Q: What conventional cell volume has been measured for ZrTe3 (P21/m, Z = 2, 293 K, diffraction)?
A: 231.6 Å³.

Task: give the experimental result for ErAu2 (MoSi2 type, I4/mmm, 6 atoms per cell).
Answer: conventional cell volume 119.6 Å³

Task: give the experimental result for KPbO2 (α-NaFeO2 type, R-3m, hexagonal axes, 12 atoms per cell, high-temperature phase, stable above 640 C).
Answer: conventional cell volume 181.2 Å³

Task: give the experimental result for YbCuBi (P63mc, Z = 2, powder XRD).
Answer: conventional cell volume 142.8 Å³

Task: give the experimental result for Au4V (Ni4Mo type, I4/m, 10 atoms per cell).
Answer: conventional cell volume 163 Å³

Q: What conventional cell volume has been measured for Mg3Si2O5(OH)4 (lizardite 1T, P31m, 18 atoms per cell)?
A: 178.5 Å³.

Task: give the experimental result for C11H13ClN2O (P-1, 56 atoms per cell, 296 K, diffraction).
Answer: conventional cell volume 556.1 Å³

Q: What conventional cell volume has been measured for B7Sb2H9C2 (Pna21, Z = 4, 150 K, diffraction)?
A: 895.8 Å³.

Q: What conventional cell volume has been measured for Nd2Te3MoO12 (Pnma, Z = 4, 293 K, diffraction)?
A: 1070 Å³.

Q: What conventional cell volume has been measured for RbVO3 (Pbcm, Z = 4, diffraction)?
A: 343.5 Å³.

Q: What conventional cell volume has been measured for Rb5GeP3 (Pnma, Z = 4, diffraction)?
A: 1189 Å³.

Task: give the experimental result for BaZrSi3O9 (bazirite, P-6c2, Z = 2, synthetic).
Answer: conventional cell volume 394.4 Å³